First-principles data

Calculations on PdPt14Zn in Amm2 with r²SCAN yield a closest Pt–Pt contact distance of 2.73 Å, a dNN(Pt–Zn) of 2.74 Å and a dNN(Pd–Zn) of 2.75 Å.
With r²SCAN, we obtain for Ca3Pd9B2As in P-3m1 a resistivity–mean free path product along the worst axis of 60.7 ×10⁻¹⁶ Ω m².
With GGA-PBEsol, we obtain for Ta2Se in P4/nmm an electron-phonon-coupling-weighted log-average phonon energy of 11.2 meV, a defect-free London length λL of 93 nm, a clean-limit coherence length of 32 nm, a superconducting gap variation over the Fermi surface of 54 % and a twice the first moment of the Eliashberg function α²F(ω) of 169 meV².
Calculations on SrSn3Te4 in Cmmm with r2SCAN+rVV10 yield an effective hole mass along the crystallographic c axis of 0.048 mₑ, a m*h,b of 0.069 mₑ and a hole mass along the a-axis of 0.077 mₑ.
Calculations on Sc6CoZn5 in Cmmm with r²SCAN yield a Sc 3d orbital occupancy per atom of 2.1, an EF-referenced center of mass of the occupied Sc 3d partial DOS of -1.59 eV, a Co 3d orbital occupancy per atom of 7.8, an EF-referenced center of mass of the occupied Co 3d partial DOS of -2.05 eV, a Zn 3d orbital occupancy per atom of 9.9 and an EF-referenced center of mass of the occupied Zn 3d partial DOS of -7.24 eV.
Calculations on InAu2AsS4 in P1 with GGA-PBEsol yield a static dielectric constant κ of 14.
With r2SCAN+D3(BJ), we obtain for Ag2HgSnS2Se2 in Fmm2 (remark: doubtful) a median optical transition energy of 3.313 eV.
Calculations on Pt substituting for Pd (Pt_Pd) in Y3Ir2Pd in C2/m (1 in 4) with SevenNet-l3i5 (machine-learned potential) yield a substitution energy of -0.5 eV.
Calculations on RbPdH2 in Cmcm with r²SCAN yield a Re(ε) at 633 nm of 2.2 and an imaginary relative permittivity (2nk) at 633 nm of 1.7.
With r²SCAN, we obtain for CuAgIn in Ima2 a Re(ε) at 633 nm of -23 and an imaginary relative permittivity (2nk) at 633 nm of 26.
With PET-OMat-S (machine-learned potential), we obtain for NaNbO2 in R3m a volume of 11 Å^3/atom. Experimentally, NaNbO2 (P63/mmc) has a volume of 11.01 Å³/atom (diffraction).
With GGA-PBEsol, we obtain for YAgSe2 in R-3m (on the lattice of ScAgSe2) an electron effective mass m* of 0.73 mₑ.
With r2SCAN+U, we obtain for FeInF6 in P-31c (at 300 K) a phonon frequency at 50% of cumulative κ_lat (grain size 100 nm) of 63 cm⁻¹ and a phonon frequency at 90% of cumulative κ_lat (grain size 100 nm) of 158 cm⁻¹.
Calculations on Li substituting for Cd (Li_Cd) in Cd2Si2AsP3 in C2 with r2SCAN with HSE06 band edges yield a (0/1-) acceptor level above the valence band of 0.03 eV and a (0/1-) acceptor level below the conduction band of 1.88 eV.
With GGA-PBEsol, we obtain for As substituting for S (next to 4 Cd) in Cd4ZnS5 in I-4 (1 in 15) a substitution energy of 2.5 eV.
With r²SCAN, we obtain for CaNi2In5 in Immm a ⟨q_Bader⟩(Ca) of 1.43 e, a ⟨q_Bader⟩(Ni) of -0.66 e and a ⟨q_Bader⟩(In) of -0.02 e.
Calculations on the (10-11) face of BaBi2O6 in P-31m (O termination above O and Bi, from the bulk band edges) with r²SCAN yield an E_vac − E_CBM of 5.6 eV.
Calculations on TiRh4Cd2Al in P4/mmm with MS-B86bl (remark: doubtful: it includes the strain energy of another functional's geometry) yield an E_f of -0.6 eV/atom.
With r²SCAN, we obtain for La7Ir4Pd in Cm an ωp of 2.46 eV, an rms Fermi velocity ⟨v_F²⟩^(1/2) of 3.24 ×10⁵ m/s, an electrical resistivity times electron MFP of 28.9 ×10⁻¹⁶ Ω m², a minimum plasma frequency of 2.29 eV, a largest principal value of ωp of 2.68 eV and a ρλ product along the best axis of 24.1 ×10⁻¹⁶ Ω m².
With r²SCAN, we obtain for V6CN2 in P42/mnm a volume magnetization μ0M of 0.061 T and a spin polarization ratio at the Fermi level of 1 %.
With r2SCAN+U+rVV10 shifted to the HSE06 gap, we obtain for MnHfF6 in C2/m a n(0) of 1.51, an ion-clamped dielectric constant of 2.29, an index of refraction at 589 nm of 1.52, a double refraction at long wavelengths of 0.066, a double refraction for 589 nm light of 0.068 and an Abbe number (νd) of 80.
With HSE, we obtain for Hg2SIBr in C2/m a computed energy gap of 2.0 eV.
Calculations on O on the Cl site (O_Cl) in SrSn2Cl6·5H2O in C2/c (site 8f at 0.14 0.17 0.96, in equilibrium with the phases into which the crystal would decompose) with r2SCAN+rVV10 with HSE06 band edges yield a formation energy ΔEf with the Fermi level at the center of the bandgap of 0.87 eV.
With r²SCAN, we obtain for LaF3 in P-3c1 a pressure shift rate of the highest-frequency vibrational mode of 5.3 cm-1/GPa, a Grüneisen constant of the highest-frequency vibration of 1.38, a lowest mode Grüneisen parameter γi, excluding modes below 50 cm-1 of 0.0 and a bulk modulus of elasticity of 113 GPa. In experiments on it, the bulk modulus is 100 GPa.
Calculations on Ba2YMoO6 in C2/m with r2SCAN+U and HSE06 yield a static dielectric constant κ of 35.
With r²SCAN, we obtain for the (001) surface of LiTi13Al26 in Pmmm a surface energy σ of 1.2 J/m².
With r2SCAN+rVV10, we obtain for C16H14F2O3S in P1 a DOS effective mass md* of the conduction band of 3.5 mₑ, an effective density of states at the conduction band edge at 300 K of 1.7e+20 per cm³, a CB1–CB2 separation of 0.17 eV, an effective hole mass for density of states calculations of 12 mₑ, an effective DOS Nv (T = 300 K) of 9.8e+20 per cm³ and an energy spacing of the two uppermost valence bands of 0.30 eV.
With GGA-PBEsol, we obtain for AlInSe2 in Cm (remark: doubtful: it relaxed to a cell whose proportions differ from the given one's by over 8%) an E_f of -0.6 eV/atom.
Calculations on the (0001) face of KCdZn2(BO3)2F in P-31c (Zn termination above BO3, from the bulk band edges) with HSE yield an E_vac − E_CBM of 2.4 eV.
Calculations on ZnAlON in Pmc21 with r²SCAN yield a Vzz(Zn) of -9.32 ×10²¹ V/m², an EFG asymmetry parameter η at the Zn site of 0.95, an abs(CQ) for Zn of 27.5 MHz, a frequency of the uppermost Zn NQR line of 7.33 MHz, a Vzz(Al) of -3.31 ×10²¹ V/m² and an EFG asymmetry parameter η at the Al site of 0.09.
With r²SCAN, we obtain for LaAsO3 in P21/c an average vibrational frequency of the lanthanum atoms of 131 cm⁻¹, an average vibrational frequency of the arsenic atoms of 256 cm⁻¹ and an average vibrational frequency of the oxygen atoms of 395 cm⁻¹.
Calculations on La2In8Al in P4/mmm with r²SCAN (remark: metallic, and in good metals electrons carry most of the heat) yield a Pugh's ratio B/G of 2.20, a compressional wave velocity of 3.50 km s⁻¹, a transverse elastic wave velocity vt of 1.86 km s⁻¹, an average elastic wave velocity vm of 2.08 km s⁻¹, a Debye temperature of 207 K and a κL,min of 0.45 W/(m·K).